CsInTe2 (I-4m2) by PBEsol -> lowest optical phonon at the zone centre (negative if imaginary) 46.39 cm⁻¹
AgScF4 (P21/c, #14) by r²SCAN shifted to the HSE06 gap -> refractive index at long wavelengths 1.58, electronic permittivity 2.49, refractive index at 589 nm 1.59, birefringence at long wavelengths 0.055, birefringence at 589 nm 0.059, Abbe number 57
rutile SnO2 (P42/mnm), +3.6% shear strain between [001] and [110] by HISS -> computed band gap 4.4 eV; vs experimental value: SnO2 (P42/mnm): band gap 3.7 eV (n-type)
Ta2VGa2 (P4/mbm) by r2SCAN -> plasma frequency 3.46 eV, rms Fermi velocity 4.36 ×10⁵ m/s, resistivity times mean free path 18.9 ×10⁻¹⁶ Ω m², lowest plasma frequency 3.20 eV, highest plasma frequency 3.94 eV, resistivity times mean free path along best axis 14.0 ×10⁻¹⁶ Ω m²
FrPd2F5 (Imma, #74) by r²SCAN shifted to the HSE06 gap -> computed onset above band gap 0.13 eV, onset of direct absorption at 10 per μm 3.77 eV, direct absorption at 589 nm 0.00 per μm, efficiency of an ideal solar cell 0.5 μm thick by direct absorption 6.5 %
NbO2F (P212121, #19) by HSE06 -> computed band gap 4.4 eV; vs experimental value: NbO2F (alloy, Pm-3m): band gap 3.29 eV (UV-vis diffuse reflectance)
W3MoS3Se5 (P3m1), at 4.5 GPa by r²SCAN+D3(BJ) -> lowest optical phonon at the zone centre (negative if imaginary) 24.38 cm⁻¹
CsTl2WBr8 (P2/m, #10) by r²SCAN+U+rVV10 -> largest spin moment within a sphere 1.33 μB